DFT results

PtCuO₂ (space group Pmna, orthorhombic)
functional: r²SCAN
net spin moment: 0.0 μB/atom

Li3MgHf8Zr4N16 (space group I4/mmm), wavelength: 633, thickness: 10
functional: PBEsol
CIELAB red–green component: -8
color coordinate b*: -17
CIELAB chroma: 19
solar absorptance αs (flat surface): 47 %
daylight transmittance at a film thickness of 10 nm: 82 %
hyperbolic window width ΔE: 0.00 eV

MgCu₆O₈(331) slab (space group Fm-3m, cubic), terminated by O over 3 Cu
functional: r²SCAN
work function Φ: 5.5 eV

URb₂S₄ (space group I4/mmm, tetragonal)
functional: r2SCAN+rVV10 shifted to the HSE06 gap
n⊥c (λ = 589 nm): 1.57
c-axis refractive index at 589 nm: 3.01

FrCrS2 (space group R-3m), spins parallel
functional: r²SCAN
V/N: 24 Å3/atom

kyawthuite (BiSbO4) (space group C2/c), Sb on Bi's site
functional: DD-RSH-CAM
trap level Et − Ev (2+/+): 0.13 eV
trap depth Ec − Et (2+/+): 4.93 eV
trap level Et − Ev (+/0): 1.24 eV
trap depth Ec − Et (+/0): 3.82 eV

Al₈P₃As₄Sb (space group Pm, monoclinic)
functional: AM05
heat of formation: -0.4 eV per atom

La₅Si₃ (space group I4/mcm, tetragonal)
functional: HSEsol
V/N: 27 Å3/atom
measured: volume = 28.05 Å³/atom (diffraction)

TiAg₆F₁₂ (space group R-3, rhombohedral)
functional: r²SCAN
shear elastic modulus: 9.1 GPa
Young's modulus: 26.1 GPa
Poisson's ratio ν: 0.43
volumetric mass density: 5.44 g/cm3
modulus of hydrostatic compression: 61.1 GPa
universal anisotropy index A^U: 0.49

R-niobium(V) oxide, +2% uniaxial deformation along [010], cell otherwise fixed
functional: r²SCAN
remark: without LO-TO splitting
ω_max(Γ): 801 cm-1
measured: unstrained Nb2O5 (N, C2/m): highest zone-centre phonon = 995 cm⁻¹ (298 K)

dimanganese phosphide (space group I4/mcm, tetragonal)
functional: PET-OMAD-S (machine-learned potential)
lowest optical-branch frequency at the BZ center (negative for an imaginary mode): 199.9 cm-1

ZnAg₃Mg₂ (space group Cmmm, orthorhombic)
functional: r²SCAN
mean Bader basin volume V_Bader of Mg: 6.2 Å^3
mean Bader basin volume V_Bader of Ag: 25.2 Å^3
mean Bader basin volume V_Bader of Zn: 14.6 Å^3